{"compound": "C10H13NO2S", "space_group": "P-1, No. 2", "method": "r2SCAN+rVV10 shifted to the HSE06 gap", "zero-frequency electronic refractive index": 1.71, "electronic contribution to the dielectric constant": 2.93, "index of refraction n for 589 nm light": 1.75, "birefringence Δn at long wavelengths": 0.219, "birefringence at a wavelength of 589 nm": 0.250, "Abbe no.": 29}
{"compound": "Ni2AuCd", "space_group": "P4/mmm", "system": "+0.5% uniaxial strain along [100]", "method": "r2SCAN+SOC", "mean density of states in a window of roughly ±0.2 eV centred on EF [states/eV per atom]": 0.906, "mean Fermi speed [10⁵ m/s]": 2.912, "strain energy [meV/atom]": 0.000, "σ (uniaxial, tension positive) [GPa]": 0.334}
{"compound": "(11-1) La2AlIrO6 surface", "space_group": "P21/c, No. 14", "method": "DFT (r2SCAN)", "remark": "may be polar", "specific surface energy [J/m2]": 1.71}
{"compound": "TlSr2MnO5", "space_group": "P4/mmm", "method": "r2SCAN+U shifted to the HSE06 gap", "refractive index for 589 nm light polarised normal to the c axis": 2.38, "real part of the refractive index for E ∥ c at 589 nm": 2.78}
{"compound": "Mg2InSbN4", "space_group": "Pmn21, No. 31", "system": "600 K", "method": "DFT (r2SCAN)", "lattice heat conductivity [W/(m K)]": 21, "monoisotopic lattice thermal conductivity [W/(m K)]": 21, "lattice thermal conductivity including grain-boundary scattering (100 nm grains) [W/(m K)]": 9.6, "lattice contribution to the thermal diffusivity [mm²/s]": 7.6, "CV [MJ/(m³ K)]": 2.73, "mode-heat-capacity-weighted average anharmonic linewidth as a percentage of frequency": 1.1}
{"compound": "La4Cu3Zn", "space_group": "Pmm2, No. 25", "method": "DFT (r2SCAN)", "elastic modulus c11 [GPa]": 67.9, "elastic modulus c12 [GPa]": 37.3, "elastic modulus c13 [GPa]": 48.8, "elastic modulus c22 [GPa]": 76.0, "elastic modulus c23 [GPa]": 35.5, "elastic modulus c33 [GPa]": 76.7}
{"compound": "hafnium dioxide (HfO2)", "space_group": "Pa-3, No. 205", "method": "DFT (r2SCAN)", "computed band gap Eg [eV]": 4.41, "experiment": "HfO2 (phase not stated): band gap = 5.8 eV (approximate value)"}
{"compound": "La4Ir2Se", "space_group": "R-3m, No. 166", "method": "r2SCAN+rVV10", "La 5d PDOS at EF (states/eV/La atom)": 0.37, "La 4f PDOS at EF (states/eV/La atom)": 0.034, "Ir 5d PDOS at EF (states/eV/Ir atom)": 0.056, "Se 4p PDOS at EF (states/eV/Se atom)": 0.023}
{"compound": "HgGaS2", "space_group": "I4/mcm", "method": "DFT (r2SCAN)", "remark": "doubtful: two programs disagree under PBEsol", "mean atomic volume [Å³ per atom]": 22.7}
{"compound": "spinel tricobalt tetraselenide", "space_group": "Fd-3m, No. 227", "method": "r2SCAN+rVV10", "mean atomic volume [Å³ per atom]": 17.5, "experiment": "Co3Se4 (C2/m): volume = 16.40 Å³/atom (diffraction)"}
{"compound": "CuFeP2O7", "space_group": "P1, No. 1", "method": "r2SCAN+U", "averaged Cu self-IFC [N/m]": 117, "averaged Fe self-IFC [N/m]": 192, "averaged P self-IFC [N/m]": 948, "averaged O self-IFC [N/m]": 346}
{"compound": "B3As2N", "space_group": "Cmc21, No. 36", "method": "DFT-PBEsol", "relative permittivity εr (electronic contribution, averaged over directions)": 9.409, "average κL at 300 K [W/(m K)]": 107.5, "mean κ_lat of the monoisotopic crystal at T = 300 K [W/(m K)]": 108.7, "directionally averaged long-wavelength refractive index": 3.067}